Formula; Space group; System; Functional; Remark; Result; experiment
W3Ge; C2/m; without spin polarization; r²SCAN; -; energy of formation 0.1 eV/atom; -
Au5Pd4Y; C2/m; -; r²SCAN; -; resistivity times mean free path along worst axis 24.2 ×10⁻¹⁶ Ω m²; -
CaNb2O11P2; C2/c; -; r²SCAN; -; "mean phonon frequency (Ca) 209 cm-1; mean phonon frequency (Nb) 257 cm-1; mean phonon frequency (P) 643 cm-1; mean phonon frequency (O) 482 cm-1"; -
diarsenic pentoxide (As2O5); P4_12_12; substitutional Ge impurity at the As site (GeAs); r²SCAN, against HSE06's band edges; -; "defect's deepest level, from the nearer band edge 1.56 eV; dopant acceptor level above the valence-band top 1.56 eV"; -
Ta5Nb4Au2; P-1; -; r²SCAN; -; states at the Fermi level 0.88 per eV per atom; -
P3221 SiO2(01-11) on Ia-3 Sc2O3(100); -; -; r²SCAN+rVV10; -; shortest distance across 1.59 Å; -
P-4m2 CdZnTe2(112) [zincblende (110)] on I-42d AgAlTe2(110), fit 2; -; -; r²SCAN+rVV10; -; "work of separation 0.79 J/m²; shortest distance across 2.61 Å; interface dipole -0.11 eV"; -
PtFe2Ba3O9; P6_3mc; for T = 300 K; r²SCAN+U; -; "lattice thermal conductivity 2.4 W/(m K); isotopically pure lattice thermal conductivity 2.5 W/(m K); lattice thermal conductivity in 100 nm grains 2.0 W/(m K); lattice thermal diffusivity 0.94 mm²/s; isochoric heat capacity 2.61 MJ/(m³ K); heat capacity weighted anharmonic linewidth percent of frequency 3.2"; -
Al3ZnSc4; R-3m; -; r²SCAN; -; bulk modulus 82 GPa; -
A15 PbNb3; -; -; revPBE; -; net moment 0.0 μB/atom; -
GaInN2; P3m1; -3% axial strain along [0001] at fixed cross-section; HSE06; -; "theoretical smallest direct gap 1.694 eV; energy relative to the unstrained cell 12.79 meV/atom; uniaxial stress, positive in tension -10.03 GPa"; In0.5Ga0.5N (alloy, wurtzite, P63mc): band gap 1.75 eV (film, 295 K, optical absorption)
Zn2Au4CuY; R-3m; -; r²SCAN; -; "permittivity at 633 nm (ε1) -18; permittivity at 633 nm (ε2) 14"; -
Al14Ca11O32; C2; -; r²SCAN; -; "nearest neighbours (Al–O) 1.70 Å; nearest neighbours (Ca–O) 2.26 Å"; -
delafossite copper scandium oxide; R-3m; -; the Bethe-Salpeter equation (on r²SCAN's bands); -; "binding energy of the lowest singlet exciton by the Bethe-Salpeter equation 0.280 eV; height of the first bright exciton above the lowest singlet 0.000 meV; separation of the lowest singlet from the first that isn't dark 0.000 meV; total oscillator strength of the first bright exciton 3.68 per nm³; best-polarised oscillator strength of the first bright exciton 5.5 per nm³"; exciton binding 0.38 eV (the top of a reported range from 0.3 eV)
AlScTeO6; P-31c; vacancy on the Sc sublattice (VSc); r²SCAN with HSE06 band edges; -; "zero phonon line (electron capture at charge -2) 3.16 eV; relaxation energy (electron capture at charge -2) 1.29 eV; mean phonon energy (electron capture at charge -2) 72 meV; lower bound on the Huang Rhys factor (electron capture at charge -2) 17.9; classical barrier to nonradiative capture (electron capture at charge -2) 0.68 eV; emission peak if radiative (electron capture at charge -2) 1.88 eV"; -
Al2ScN3; I-4m2; under 2.5 GPa pressure; r²SCAN; -; "lowest optical phonon at the zone centre (negative if imaginary) 216.7 cm⁻¹; mean lattice thermal conductivity at 300 K 100.8 W/(m K); lattice thermal conductivity across the c axis at 300 K 125.9 W/(m K); mean lattice thermal conductivity at 300 K with a single isotope of each element 100.9 W/(m K)"; -
Al2Ni9Zr; P4/mmm; -; r²SCAN; -; "elastic constant (C11) 286 GPa; elastic constant (C12) 143 GPa; elastic constant (C13) 162 GPa; elastic constant (C33) 262 GPa; elastic constant (C44) 131 GPa; elastic constant (C66) 119 GPa"; -
Sb3GaN2As2; Cmm2; on the lattice of In3GaN2As2; GGA-PBEsol; -; lowest optical phonon at the zone centre (negative if imaginary) -120.9 cm⁻¹; -
Au2LaCa2; P4/mbm; -; HSE06; doubtful: it includes the strain energy of another functional's geometry; energy of formation -0.6 eV/atom; -
ScPd8Sb2; C2/m; -; r²SCAN; -; "nearest neighbours (Pd–Sb) 2.62 Å; nearest neighbours (Sc–Pd) 2.77 Å"; -
Ba2SrH3O3Br3; R3; +1% uniaxial strain along [11-20]; r²SCAN; -; "lowest optical phonon at the zone centre (negative if imaginary) 42.23 cm⁻¹; mean electronic relative permittivity 3.026; long-wavelength refractive index (mean over directions) 1.740"; -
SrAuAs; P-6m2; +0.8% biaxial strain in the (0001) plane; r²SCAN; doubtful: the average over energy may be far from the value at the Fermi level itself, and can even change the other way; density of states within about 0.2 eV of the Fermi level 0.036 states/eV per atom; -
FeMg2TeO6; P1; (001) face, top layer Fe, then 3 O, from the bulk band edges; HSE06; -; surface ionization energy 5.4 eV; -
RhVGe; P4/nmm; -; r²SCAN; -; states at the Fermi level 0.30 per eV per atom; -